Simulation summary

r2SCAN+rVV10 run on K₅HfTe₃Cl₃ in P2₁/m (remark: without LO-TO splitting) finished: top zone-centre optical mode = 176 cm⁻¹
PBEsol run on Zr₂VCN₂ in I4mm (remark: doubtful; without LO-TO splitting) finished: top zone-centre optical mode = 659 cm⁻¹
EAM (force field) run on CoCuAl₃ in P3m1 (remark: without LO-TO splitting) finished: top zone-centre optical mode = 320 cm⁻¹
PBEsol run on rock-salt BaSe in Fm-3m (remark: without LO-TO splitting) finished: top zone-centre optical mode = 108 cm⁻¹ [measured: highest zone-centre phonon 100 cm⁻¹ (infrared reflection TO mode)]
r²SCAN run on L11 PtCu in R-3m, +3% biaxial strain in the (0001) plane, other dimensions held (remark: without LO-TO splitting) finished: top zone-centre optical mode = 217 cm⁻¹
PBEsol run on AuSb2 in Pa-3 (remark: without LO-TO splitting) finished: top zone-centre optical mode = 160 cm⁻¹
GFN1-xTB (tight binding) run on PbSi₉ in I-4 (remark: without LO-TO splitting) finished: top zone-centre optical mode = 438 cm⁻¹
PBEsol run on scheelite-type BaMoO4 in I41/a (remark: without LO-TO splitting) finished: top zone-centre optical mode = 886 cm⁻¹ [measured: highest zone-centre phonon 892 cm⁻¹ (spontaneous Raman)]
r²SCAN run on ZrMoNb₂N₄ in P-6m2 (remark: without LO-TO splitting) finished: top zone-centre optical mode = 640 cm⁻¹
PET-OMAD-S (machine-learned potential) run on MgZnSSe in R3m (remark: without LO-TO splitting) finished: top zone-centre optical mode = 346 cm⁻¹
r2SCAN+rVV10 run on NaMgBO3 in C2/m (remark: without LO-TO splitting) finished: top zone-centre optical mode = 1305 cm⁻¹
PBEsol run on TiTaW2 in Cmm2 (remark: without LO-TO splitting) finished: top zone-centre optical mode = 225 cm⁻¹
PBEsol run on vacancy-ordered double perovskite Rb2ZrCl6 in Fm-3m (remark: without LO-TO splitting) finished: top zone-centre optical mode = 324 cm⁻¹
PET-OMAD-S (machine-learned potential) run on In₂GaN₃ in P-3m1 (remark: without LO-TO splitting) finished: top zone-centre optical mode = 541 cm⁻¹
PBEsol run on LaIn₃ in Pm-3m (remark: without LO-TO splitting) finished: top zone-centre optical mode = 146 cm⁻¹
MACE-MPA-0 (machine-learned potential) run on YC₆ in P6₃/mmc (remark: without LO-TO splitting) finished: top zone-centre optical mode = 1038 cm⁻¹
PBEsol run on CsK₂Sb in Fm-3m, under an applied pressure of 4.5 GPa (remark: without LO-TO splitting) finished: top zone-centre optical mode = 142 cm⁻¹
PBEsol run on hcp Y in P63/mmc (remark: without LO-TO splitting) finished: top zone-centre optical mode = 153 cm⁻¹
PET-OMat-S (machine-learned potential) run on AuBiSe₂ in P3m1 (remark: without LO-TO splitting) finished: top zone-centre optical mode = 166 cm⁻¹
PET-OMat-S (machine-learned potential) run on Ti in P6/mmm, -1% biaxial strain in the (0001) plane (remark: without LO-TO splitting) finished: top zone-centre optical mode = 212 cm⁻¹
PBEsol run on Zn₂HgSeTe₂ in I-4m2 (remark: without LO-TO splitting) finished: top zone-centre optical mode = 191 cm⁻¹
PBEsol run on L12 TiPd₃ (remark: without LO-TO splitting) finished: top zone-centre optical mode = 219 cm⁻¹
rigid-ion Morse (force field) run on cuprite Cu₂O, [001] axis strained by +1.5%, remaining dimensions unchanged (remark: without LO-TO splitting) finished: top zone-centre optical mode = 680 cm⁻¹ [measured: unstrained Cu2O (Pn-3m): highest zone-centre phonon 79 meV (Γ4- (Γ15-) mode)]
r2SCAN+rVV10 run on NaSn₄(PO₄)₃ in R3c (remark: without LO-TO splitting) finished: top zone-centre optical mode = 1074 cm⁻¹
r²SCAN run on Li₂BaSnS₄ in I-42m (remark: without LO-TO splitting) finished: top zone-centre optical mode = 356 cm⁻¹
PBEsol run on B₃N₂As in I-4m2 (remark: without LO-TO splitting) finished: top zone-centre optical mode = 988 cm⁻¹
r²SCAN run on ZrWC in P3m1 (remark: without LO-TO splitting) finished: top zone-centre optical mode = 615 cm⁻¹
r2SCAN+rVV10 run on K2SnAs2 in Ibam (remark: without LO-TO splitting) finished: top zone-centre optical mode = 238 cm⁻¹
PBEsol run on Na2MoO4 in Fd-3m (remark: without LO-TO splitting) finished: top zone-centre optical mode = 891 cm⁻¹ [measured: highest zone-centre phonon 888 cm⁻¹ (cubic spinel, powder, 300 K, Raman spectroscopy)]
r²SCAN run on Lu in P63/mmc (remark: without LO-TO splitting) finished: top zone-centre optical mode = 128 cm⁻¹
PBEsol run on Bi2O2S in P-3m1 (remark: without LO-TO splitting) finished: top zone-centre optical mode = 376 cm⁻¹
PBEsol run on PdAsS in P213 (remark: without LO-TO splitting) finished: top zone-centre optical mode = 323 cm⁻¹